Calculated properties

GGA-PBEsol predicts that InNi4Li [#216] has a density of 7.90 g/cm^3 and an electronic DOS g(EF) of 0.98 per eV per atom.
r2SCAN+rVV10, from the elastic constants predicts that Ga2BaTe4 [#97] has a polycrystalline longitudinal sound velocity of 3.01 km s⁻¹, a vt (polycrystal) of 1.75 km s⁻¹ and an elastic Debye temperature of 177 K.
r²SCAN gives PdIrLu2 [#38] a density of 13.28 g/cm^3, a decomposition energy ΔEd (compound minus competing phases) of 101 meV/atom, an E_coh per atom of 5.90 eV/atom and an electronic DOS g(EF) of 0.58 per eV per atom.
When unstrained CdS (sphalerite, F-43m) is measured, the band gap is 2.42 eV (298 K). LDA predicts that zinc blende cadmium sulphide [#216] ((110) biaxial strain, ε = +2.25%) has a calculated band-gap energy of 0.77 eV.
HSE06 predicts that MgPb2F6 [#41] has an average volume per atom of 14.4 Å³/atom.
r²SCAN predicts that Ba3SiO3 [#132] has a density of 5.26 g/cm^3, a decomposition energy ΔEd (compound minus competing phases) of 53 meV/atom and an E_coh per atom of 5.23 eV/atom.
r²SCAN gives BiIr2Y5 [#140] a magnetization M of 0.00 Bohr magnetons per atom.
HSE06@PBE predicts that AuRbO2 [#63] has a calculated band-gap energy of 3.37 eV.
Measurements on GaP (zincblende, F-43m) at ambient pressure find a highest zone-centre phonon of 365 cm⁻¹ (quoted experimental phonon frequency). GGA-PBEsol predicts that zinc blende gallium phosphide (pressure: 1 GPa) (remark: without LO-TO splitting) has a highest-frequency Γ mode without LO–TO splitting of 362 cm⁻¹.
GGA-PBE gives BeMoB4 [#191] an average volume per atom of 8.1 Å³/atom.
diffusion Monte Carlo on cohesion (with LDA's fixed nodes) predicts that ZrMgN2 [#166] has an atomisation energy per atom calculated with diffusion QMC of 5.89 eV/atom.
r²SCAN predicts that Co3Fe3La2Ge2 [#115] has a largest atom-resolved magnetic moment of 2.87 μ_B, a μ_0M_s of 0.80 T, a Fermi-level spin polarization magnitude of 43 % and an energy advantage of parallel spin alignment over the best alternative arrangement of 19.2 meV per magnetic atom.
As measured, LaAgSb2 (P4/nmm) at ambient pressure has a bulk modulus of 74 GPa (powder, synchrotron XRD in a diamond anvil cell). PET-OMAD-S (machine-learned potential) gives LaAgSb2 [P4/nmm] (at 8 GPa) a bulk modulus K of 96 GPa.
As measured, MoO3 (Pnma) has a formation enthalpy of -757.38 kJ/mol. r²SCAN gives molybdenum(VI) oxide [#9] a formation enthalpy of -2.05 eV/atom.
HSE06@PBE predicts that germanium carbide [#166] (uniaxial strain ∥ [0001]: +2.4%) has a calculated band-gap energy of 0.95 eV.
GGA-PBE predicts that a two-dimensional crystal of CdTeMoO6 [#113] (1L) has a surface electron affinity χ of 5.05 eV.
phonons alone in r2SCAN, at 300 K predicts that NbZr2ScC4 [#139] has an electron MFP at 300 K from r²SCAN of 9.2 nm.
r²SCAN gives Ni4CeB [#191] (spin polarization neglected) a density of 8.64 g/cm^3, an E_coh per atom of 5.22 eV/atom and an electronic DOS g(EF) of 0.788 per eV per atom.
PET-OMAD-S (machine-learned potential) gives PbGe [F-43m] (+1.6% uniaxial strain along [111]) an average volume per atom of 31.8 Å³/atom.
GGA-PBEsol predicts that NiMoWAl [#216] has a lowest optical-branch frequency at the BZ center (negative for an imaginary mode) of 160.3 cm⁻¹, an electron-phonon coupling strength λ of 0.379 and an electron mean free path at 300 K of 3.655 nm.
In the lab, LiBr (Fm-3m) at ambient pressure shows a C11 of 39.4 GPa (single crystal, 298 K) and a C44 of 19.1 GPa (single crystal, 298 K). In the lab, LiBr (NaCl structure, Fm-3m) at ambient pressure shows a Young's modulus of 37.67 GPa (polycrystal, 298 K, Voigt-Reuss-Hill average of single-crystal constants, from single-crystal elastic constants). In the lab, LiBr (rock salt, Fm-3m) at ambient pressure shows a shear modulus of 14.7 GPa (300 K, Hill average of single-crystal elastic constants, ultrasonic pulse) and a C12 of 18.8 GPa (single crystal). GGA-PBEsol gives B1 lithium bromide (pressure: 15 GPa) a shear modulus (VRH average) of 46.30 GPa, a Hill-averaged Young's modulus of 117.9 GPa, an elastic modulus C11 of 177.0 GPa, an elastic modulus C12 of 41.54 GPa and an elastic modulus C44 of 35.74 GPa.
Experimentally, ZnCO3 (R-3c) has a density of 4.3 g/cm³ (smithsonite). PBE0 gives smithsonite (zinc carbonate) a calculated minimum direct band gap of 7.58 eV, a density of 4.41 g/cm^3 and a decomposition energy ΔEd (compound minus competing phases) of -93 meV/atom.
r²SCAN gives AuPd2Mg3 [#65] a formation enthalpy of -0.68 eV/atom.
AM05 gives HfBaO2S [#123] (at the lattice parameters of PbHfO2S) (remark: doubtful) a reciprocal of the direction-averaged inverse hole effective mass of 1.534 m_0.
revPBE gives rhodium ditelluride(100) [#58] (13.5-Å-thick slab) (remark: doubtful) a DOS within ~0.2 eV of EF of 0.792 states/eV per atom.
When unstrained AuIn2 (Fm-3m) is measured, the resistivity is 6.3 μΩ cm (273 K). GGA-PBEsol predicts that AuIn2 [Fm-3m] (-2% biaxial strain in the (001) plane) has a bulk resistivity at room temperature of 7.2 micro-ohm cm.
PET-OMAD-S (machine-learned potential) gives InBP2 [P-4m2] an average volume per atom of 17.5 Å³/atom.
r²SCAN gives Ni2Cs3O5 [#65] a formation enthalpy of -1.15 eV/atom.
r²SCAN gives Mo3C [R-3c] an elastic shear modulus of 54 GPa and a modulus of elasticity in tension of 153 GPa.
r²SCAN predicts that CeHf3N4 [I4/mmm] has a density of 12.02 g/cm^3, a decomposition energy ΔEd (compound minus competing phases) of 159 meV/atom, an E_coh per atom of 7.01 eV/atom and an electronic DOS g(EF) of 0.52 per eV per atom.
GGA-PBEsol predicts that Al3Ga2Pt3Si [#44] (wavelength: 532, thickness: 10) has a CIELAB chroma C*ab of 48, a flat-surface solar absorptance of 25 %, a luminous transmittance in daylight (10 nm film) of 63 %, a photon-energy span of the hyperbolic band of 0.00 eV and a difference in %R between polarizations (λ = 532 nm) of 3 points.
GGA-PBEsol gives B3 beryllium telluride (+3.6% (110) biaxial strain, out-of-plane dimension fixed) an E(ε) − E(0) of 23.82 meV/atom and a mean in-plane normal stress in the tension-positive convention of 4.679 GPa.